At the r2SCAN meta-GGA level, Sc2(SeO3)3·3H2O in R3c shows a stiffness coefficient c11 of 74.0 GPa, a stiffness coefficient c12 of 28.2 GPa, a stiffness coefficient c13 of 24.7 GPa, a stiffness coefficient c33 of 54.8 GPa, a stiffness coefficient c44 of 31.0 GPa and a stiffness coefficient c14 of -8.4 GPa.
At the r2SCAN meta-GGA level, the 155Gd Mössbauer spectrum of Au2GdO4 in C2/c shows a Gd isomer shift relative to the SmPd3 source of 0.55 mm/s, a gadolinium nuclear quadrupole coupling e²Qq of -1.19 mm/s, an electric field gradient (EFG) Vzz at gadolinium nuclei of -2.70 ×10²¹ V/m² and an electric field gradient asymmetry η at the gadolinium nucleus of 0.51.
According to DD-r2SCANH, Ba2CaV2O8 in R-3m (on the lattice of Ba2SrV2O8) has a calculated Eg (direct) of 6.962 eV.
At the r2SCAN meta-GGA level, RuGaSr2O6 in Fm-3m (remark: has imaginary modes) shows a largest imaginary phonon frequency of -108 1/cm and a phonon cutoff frequency of 819 1/cm.
According to r2SCAN meta-GGA, PbZrO3 (lead zirconate) in P21/m has an average volume per atom of 14 A^3/atom. In the lab, PbZrO3 (Pbam) shows a volume of 14.25 Å³/atom (300 K, diffraction).
At the HSE06 hybrid DFT level, RuCoSc2C4 in P-4m2 shows a calculated energy band gap of 0.0 eV.
At the HSE06 hybrid DFT level, Pb7Br2F12 in P-6 shows a high-frequency dielectric constant of 3.71, a refractive index of 1.93, a refractive index anisotropy (Δn) of 0.056, a reflectance in the transparent region below the gap of 0.100 and an electronic polarizability of 42.2 Å³ per formula unit.
At the r2SCAN+U level, Mo4InO6 in P4/mbm shows an average volume per atom of 13 A^3/atom.
At the HSE06 hybrid DFT level, Ag4C4N4Te3S in Pm ((001)-plane biaxial strain: +1.5%) shows a calculated energy band gap of 2.6 eV.
At the r2SCAN meta-GGA level, Cs2PBr5(213) in I4mm shows a surface energy of 0.1 J m⁻².
At the r2SCAN meta-GGA level, ZnPt3Mn2 in P4/mmm shows a N(EF) including spin-orbit coupling of 0.19 per eV per atom and an atomization energy per atom with SOC of 4.59 eV per atom.
According to r2SCAN with HSE06 band edges, a vacant Dy site in Bi2DyO4I in P4/mmm has a 0–0 transition energy for electron capture starting from charge state -2 of 1.67 eV, a dFC (electron capture, initial charge state -2) of 0.91 eV, a mean phonon energy ħω for electron capture at q = -2 of 37 meV, a lower limit on the Huang–Rhys factor for electron capture by a center of charge -2 of 24.4, a classical electron capture barrier ΔEb (initial charge -2) of 0.16 eV and a photoluminescence peak energy for radiative recombination of a conduction-band electron with the defect in charge state -2 of 0.75 eV.